{"compound": "BiSbSe₂Te", "space_group": "P2₁/m", "method": "rVV10", "bulk modulus K [GPa]": 35, "experiment": "BiSbSe2Te (alloy, R-3m): bulk modulus = 46.5 GPa (high-pressure X-ray diffraction)"}
{"compound": "chromium(II) phosphate", "space_group": "P-1", "method": "r²SCAN+U", "bulk modulus K [GPa]": 72}